[r²SCAN] AsCsO6Te [P312, no. 149]: mass per unit volume = 4.76 g/cc, formation energy with respect to competing phases = -52 meV/atom
[VASP (PBEsol)] Si:Ga ([Ga] = 10^19.97 cm⁻³) grown at 900 °C: log10 of the free hole concentration p in cm⁻³ = 19.97, compensating charge density (log10 of the value in cm⁻³) = 13.64, solid solubility as log10(atoms/cm³) = 19.88, chemical-potential supersaturation = 0.0306 eV
[r²SCAN] Ir3Zr [P63/mmc, no. 194]: formation energy from the elements = -0.75 eV atom⁻¹
[r²SCAN] AlH4Rb [I41/amd, no. 141]: calculated band-gap energy = 4.70 eV
[GGA-PBEsol] BSiW2 [P-6m2, no. 187]: lowest zone-center optical phonon frequency (negative if imaginary) = 149.3 cm⁻¹, ρ_ab (phonon-limited, 300 K) = 47.62 micro-ohm cm, c-axis ρ_e-ph at room temperature = 27.27 micro-ohm cm, λ = 0.795, mean free path l_e of conduction electrons at room temperature = 2.899 nm
[GGA-PBEsol] Ga25N25Na9 [P3m1, no. 156]: mass per unit volume = 4.67 g/cc, DOS at the Fermi level = 0.09 per eV per atom
[r²SCAN] KNa2O4Ta [P2/c, no. 13]: mass per unit volume = 4.84 g/cc, cohesive energy of the solid = 5.24 eV atom⁻¹
[GGA-PBEsol] Al3Pt [P-6m2, no. 187]: elastic tensor component C33 = 207.1 GPa, elastic tensor component C44 = 31.37 GPa, Hill-averaged Poisson ratio = 0.377, longitudinal acoustic velocity (polycrystalline average) = 4.565 km/s, aggregate shear-wave velocity V_S = 2.029 km/s, Debye characteristic temperature from elastic data = 272.6 K
[r²SCAN] F6PbPd [R-3m, no. 166]: formation energy from the elements = -1.93 eV atom⁻¹
[r²SCAN+rVV10] GeO4V [I41md, no. 109]: calculated band-gap energy = 0.91 eV
[r²SCAN+rVV10] Ca4Rh3H12 [Im-3m], (110) surface, another cut: specific surface energy = 1.07 J m-2
[r²SCAN] BCaN [C2/m, no. 12]: formation energy from the elements = -1.03 eV atom⁻¹
[r²SCAN] PbPd15Tl4 [P4/mmm, no. 123]: volume per atom = 16.6 Å3/atom
[PBE+D3(BJ)] SeTeZr [P3m1, no. 156], two-dimensional structure, 3 layers: cleaving energy = 0.51 J m-2
[r²SCAN+rVV10] CsSbTe2 [R-3m, no. 166]: mass per unit volume = 5.45 g/cc, cohesive energy of the solid = 2.77 eV atom⁻¹
[r²SCAN] potassium iodate [P63, no. 173]: volume per atom = 23.9 Å3/atom [measured: KIO3 (P1): volume = 17.76 Å³/atom (diffraction)]